Simulation summary

Crystal & Symmetry & Method & Remark & Pugh's ratio B/G & P-wave velocity V$_{P}$ [km s⁻¹] & Transverse wave speed c$_{T}$ [km s⁻¹] & v$_{m}$ [km s⁻¹] & T$_{D}$ [K] & κ$_{min}$ [W/(m·K)] & measured \\
\hline
Bi$_{2}$CoTiO$_{6}$ & R3, no. 146 & r²SCAN+U & - & 2.86 & 4.32 & 2.11 & 2.37 & 302 & 0.87 & - \\
DyCuOSe & P4/nmm, no. 129 & r2SCAN meta-GGA & - & 2.26 & 4.26 & 2.25 & 2.51 & 295 & 0.76 & - \\
lithium bismuthate & Pccn, no. 56 & r2SCAN meta-GGA & - & 1.75 & 4.84 & 2.76 & 3.06 & 401 & 1.1 & - \\
CrCo5As & P4/mmm & r2SCAN meta-GGA & metallic, and in good metals electrons carry most of the heat & 1.87 & 5.66 & 3.16 & 3.52 & 459 & 1.3 & - \\
Sr$_{4}$Pt$_{3}$Au & Pmm2, no. 25 & r2SCAN meta-GGA & metallic, and in good metals electrons carry most of the heat & 2.17 & 3.16 & 1.69 & 1.88 & 187 & 0.40 & - \\
Ti$_{6}$ON & P-31c, no. 163 & r2SCAN meta-GGA & metallic, and in good metals electrons carry most of the heat & 2.19 & 7.45 & 3.97 & 4.44 & 552 & 1.5 & - \\
Li$_{15}$Au$_{4}$ & I-43d, no. 220 & r2SCAN meta-GGA & metallic, and in good metals electrons carry most of the heat & 2.22 & 3.16 & 1.67 & 1.87 & 219 & 0.56 & - \\
CuAu-ordered GaAlAs2 & P-4m2 & r2SCAN meta-GGA & - & 1.61 & 5.50 & 3.21 & 3.56 & 374 & 0.82 & - \\
NiAuAs$_{4}$ & P2$_{1}$/c, no. 14 & r2SCAN meta-GGA & metallic, and in good metals electrons carry most of the heat & 1.90 & 4.74 & 2.64 & 2.94 & 334 & 0.81 & - \\
SrGaGe & P3m1, no. 156 & r2SCAN meta-GGA & metallic, and in good metals electrons carry most of the heat & 1.28 & 4.47 & 2.77 & 3.05 & 311 & 0.65 & SrGaGe (alloy, P6/mmm): Debye temperature 250 K (calorimetric, T^3 term of normal-state low-temperature heat capacity) \\
CoVSe$_{2}$ & P-4m2, no. 115 & r²SCAN+rVV10 & metallic, and in good metals electrons carry most of the heat & 1.48 & 3.36 & 2.00 & 2.22 & 242 & 0.55 & - \\
Na$_{3}$MoO$_{4}$Cl & P4/nmm, no. 129 & r2SCAN meta-GGA & - & 1.67 & 4.89 & 2.82 & 3.13 & 367 & 0.91 & - \\
La$_{3}$PtAg$_{2}$In$_{3}$ & P-62m, no. 189 & r2SCAN meta-GGA & metallic, and in good metals electrons carry most of the heat & 2.53 & 3.53 & 1.80 & 2.01 & 204 & 0.46 & - \\
Ti$_{2}$VO$_{6}$ & Pnnm, no. 58 & r²SCAN+U & - & 1.87 & 8.18 & 4.57 & 5.08 & 684 & 2.0 & - \\
ThRu2 & Fd-3m & r2SCAN meta-GGA & metallic, and in good metals electrons carry most of the heat & 15.1 & 3.87 & 0.96 & 1.09 & 123 & 0.46 & - \\
Hf$_{2}$Bi & C2/m, no. 12 & r2SCAN meta-GGA & metallic, and in good metals electrons carry most of the heat & 1.91 & 3.62 & 2.01 & 2.24 & 232 & 0.52 & - \\
Cu$_{3}$Mo$_{2}$O$_{9}$ & P-1, no. 2 & r2SCAN meta-GGA & - & 1.92 & 4.20 & 2.33 & 2.60 & 325 & 0.87 & - \\
BaAl$_{3}$Ge & I4mm, no. 107 & r2SCAN meta-GGA & metallic, and in good metals electrons carry most of the heat & 1.80 & 4.76 & 2.69 & 2.99 & 313 & 0.70 & - \\
Ca$_{3}$ScAl$_{8}$ & R3m, no. 160 & r2SCAN meta-GGA & metallic, and in good metals electrons carry most of the heat & 1.33 & 7.25 & 4.44 & 4.90 & 535 & 1.2 & - \\
Y3RhAg2In3 & P-62m & r2SCAN meta-GGA & metallic, and in good metals electrons carry most of the heat & 2.51 & 4.15 & 2.12 & 2.37 & 250 & 0.59 & - \\
rubidium sodium scandium antimonide (Rb2NaScSb2) & Ibam, No. 72 & r²SCAN+rVV10 & - & 2.02 & 3.12 & 1.70 & 1.90 & 171 & 0.33 & - \\
Sr$_{2}$AlO$_{3}$F & P4/nmm, no. 129 & r2SCAN meta-GGA & - & 1.77 & 6.50 & 3.69 & 4.11 & 519 & 1.4 & - \\
ZrGaSi & Cmcm & r2SCAN meta-GGA & metallic, and in good metals electrons carry most of the heat & 1.47 & 6.15 & 3.67 & 4.06 & 466 & 1.1 & - \\
MgAs$_{2}$Se$_{4}$ & C2/m, no. 12 & r2SCAN meta-GGA & - & 1.55 & 3.38 & 1.99 & 2.21 & 229 & 0.50 & - \\